Task: estimate the PBEsol result for Mn4PdNi (Amm2).
Answer: atomic volume 11 Å³ per atom

Q: What does r2SCAN give for Pd6BiAs (R-3m) (+1.5% uniaxial strain along [0001])?
A: The atomic volume is 16 Å³ per atom.

Task: estimate the PET-OMat-S (machine-learned potential) result for Zn₃Ga (#166).
Answer: atomic volume 16 Å³ per atom

Q: What does r2SCAN+rVV10 give for ordered Hg₁.₅Cd₁.₅SbBr₃ (#164)?
A: The atomic volume is 32 Å³ per atom.

Q: What does r2SCAN give for zinc-blende GaP (F-43m)?
A: The atomic volume is 20 Å³ per atom.
Experiment gives it a volume of 20.24 Å³/atom (diffraction).

Task: estimate the r2SCAN+rVV10 result for AgTcO4F (P-1).
Answer: atomic volume 13 Å³ per atom

Task: estimate the r2SCAN result for NiTe₂Br (#166).
Answer: atomic volume 24 Å³ per atom

Task: estimate the r2SCAN result for Fe₂NiGaN (#123).
Answer: atomic volume 11 Å³ per atom

Q: What does MACE-MPA-0 (machine-learned potential) give for YRu₂GeP (#107)?
A: The atomic volume is 17 Å³ per atom.

Q: What does HSE06 give for Ag₂CdPbS₄ (#121)?
A: The atomic volume is 25 Å³ per atom.

Task: estimate the PBEsol result for MgZn₂S₂Se (#119).
Answer: atomic volume 21 Å³ per atom

Q: What does r2SCAN give for Sr2CuWO6 (I4/m) (+0.75% biaxial strain in the (100) plane)?
A: The atomic volume is 13 Å³ per atom.
Experiment gives unstrained Sr2CuWO6 (I4/m) a volume of 12.40 Å³/atom (diffraction).

Task: estimate the r2SCAN+rVV10 result for K₂CuSnCl₅ (#36).
Answer: atomic volume 25 Å³ per atom

Task: estimate the EAM (force field) result for TiCu₂ (#191).
Answer: atomic volume 14 Å³ per atom

Task: estimate the PBEsol result for BaAgSn₆ (#123).
Answer: atomic volume 29 Å³ per atom

Q: What does rigid-ion Morse (force field) give for CaMnSi₂O₆ (#148)?
A: The atomic volume is 12 Å³ per atom.
When CaMnSi2O6 (C2/c) is measured, the volume is 11.65 Å³/atom (diffraction).

Task: estimate the r2SCAN result for La₆CoNi₃ (#14).
Answer: atomic volume 27 Å³ per atom

Q: What does r2SCAN+U give for CsMnPO4 (Pna21)?
A: The atomic volume is 18 Å³ per atom.

Q: What does r2SCANh give for YIn₂₃Al₈P₃₂ (#111)?
A: The atomic volume is 24 Å³ per atom.

Q: What does PBEsol give for PtGaAl₄ (#141)?
A: The atomic volume is 18 Å³ per atom.

Task: estimate the PBEsol result for MnNi3TeSe3 (R3m).
Answer: atomic volume 19 Å³ per atom

Task: estimate the r2SCAN result for wadeite-type Tl₂TiSi₃O₉.
Answer: atomic volume 14 Å³ per atom

Task: estimate the PET-OMat-S (machine-learned potential) result for Zn8S3SeTe4 (P3m1).
Answer: atomic volume 25 Å³ per atom

Q: What does r2SCAN give for Cs4BiSb3 (P21)?
A: The atomic volume is 49 Å³ per atom.

Q: What does r2SCAN give for Ni₁₄BeGe₅ (#129)?
A: The atomic volume is 11 Å³ per atom.

Q: What does r2SCAN give for Pb₂ZnTeO₆ (#12)?
A: The atomic volume is 13 Å³ per atom.

Q: What does HSE06 give for Pd₄AuCuSn₄ (#6) (uniaxial [010] strain of +3.6%)?
A: The atomic volume is 19 Å³ per atom.

Q: What does sX-LDA give for Xe (P63/mmc)?
A: The atomic volume is 52 Å³ per atom.

Task: estimate the SG4 result for ordered LaSc₂In₁.₅Ga₁.₅ (#139).
Answer: atomic volume 22 Å³ per atom

Q: What does SevenNet-l3i5+D3(BJ) (machine-learned potential) give for ZrSOI₂ (#2)?
A: The atomic volume is 28 Å³ per atom.

Q: What does r2SCAN give for ordered Ti₂Sn₀.₅Ge₀.₅N (#187)?
A: The atomic volume is 14 Å³ per atom.

Q: What does r2SCAN give for Sn₆SSe₃Te₂ (#25)?
A: The atomic volume is 29 Å³ per atom.